Computed values

Compound  Symmetry  Case  experiment  Method  Remark  Maximum zone-center phonon frequency (no LO-TO splitting) [cm^-1]
CdAsSe₃  R3̄  -  -  r2SCAN+D3(BJ)  without LO-TO splitting  299
sudovikovite (platinum diselenide)  -  -  -  optB88-vdW  without LO-TO splitting  216
GaGd₂SbO₇  Imma  -  -  r2SCAN meta-GGA  without LO-TO splitting  767
dinickel phosphide (Ni₂P)  Fm3̄m  -  -  DFT (PBEsol)  without LO-TO splitting  373
RhCr₂Ag₂S₆  C2/m  -  -  r2SCAN meta-GGA  without LO-TO splitting  389
GaIrNbLi  F4̄3m  -  -  DFT (PBEsol)  without LO-TO splitting  430
w-aluminum nitride  -  +2.25% shear deformation between [0001] and [112̄0]  AlN (F-43m): highest zone-centre phonon = 646 cm⁻¹ (film, infrared spectroscopic ellipsometry)  r2SCAN+D3(BJ)  without LO-TO splitting  748
silicon carbide (SiC)  Cmmm  -  SiC (3-layer polytype, F-43m): highest zone-centre phonon = 795 cm⁻¹ (Raman)  BEEF-vdW  doubtful: the k-mesh, or the interpolation on it, may be too coarse; without LO-TO splitting  1413
MgBe₄Se₄Te  Imm2  -  -  PET-OMat-S (machine-learned potential)  without LO-TO splitting  557
Mg₃RbCs₂H₉  R3̄m  ε_[112̄0] = -3%, uniaxial  -  SevenNet-0 (machine-learned potential)  without LO-TO splitting  1101
Mo₂V₄O₁₃  P1  -  -  r2SCAN+U  without LO-TO splitting  922
magnetite (iron(II,III) oxide)  Fd3̄m  +3% strain along [001], no Poisson relaxation  unstrained Fe3O4 (magnetite (inverse spinel), Fd-3m): highest zone-centre phonon = 667 cm⁻¹ (micro-Raman)  r2SCAN meta-GGA  without LO-TO splitting  585
Cu₂BaSiSe₂Te₂  C2  -  -  DFT (PBEsol)  without LO-TO splitting  388
Rb₃H₆TeO₆Cl₃  R3̄c  -  -  r2SCAN meta-GGA  has imaginary modes; without LO-TO splitting  3438
In₂ZnCo₆Sc₃  C2/m  -  -  r2SCAN meta-GGA  without LO-TO splitting  280
L12 GaFe₃  -  -  -  DFT (PBEsol)  without LO-TO splitting  301
Ca2PdIn  P4/mmm  -  -  DFT (PBEsol)  without LO-TO splitting  213
CrGaBiO₅  C2/c  -  -  r2SCAN+U  has imaginary modes; without LO-TO splitting  759
TlGdMo2O8  Pbcn  -  -  r2SCAN+U  without LO-TO splitting  948
HgPdZrMg  F4̄3m  -  -  DFT (PBEsol)  without LO-TO splitting  239
Y2GeTe4  C2/m  -  -  r2SCAN+rVV10  without LO-TO splitting  186
SnThI₆  P3̄1c  -  -  r2SCAN+rVV10  without LO-TO splitting  162
hexagonal lithium iodate  -  under biaxial strain of +1.6% in the (0001) plane  unstrained LiIO3 (P63): highest zone-centre phonon = 848 cm⁻¹ (single crystal, E1 polar mode, Raman)  PET-OMAD-S+D3(BJ) (machine-learned potential)  without LO-TO splitting  728
NiCo₃  Pm3̄m  at 4.5 gigapascals  -  DFT (PBEsol)  without LO-TO splitting  272
β-Sn  I41/amd  -0.8% biaxial strain in the (100) plane  Sn (β-Sn, I41/amd): highest zone-centre phonon = 126.6 cm⁻¹ (Γ5 mode, zero-pressure value of fit to pressure data, Raman spectroscopy)  DFT-LDA  without LO-TO splitting  131
Rb2Cu(H2P2O7)2·2H2O  P-1  -  -  r2SCAN meta-GGA  without LO-TO splitting  3596
Ba3SnTi2O9  P-3m1  -  -  SevenNet-0 (machine-learned potential)  without LO-TO splitting  715
NbScMg₂O₆  R3  -  -  r2SCAN meta-GGA  without LO-TO splitting  773
AlCuNiIr  F4̄3m  -  -  PET-OMat-S (machine-learned potential)  without LO-TO splitting  310
SnSe2  Ibam  -  -  r2SCAN+rVV10  without LO-TO splitting  275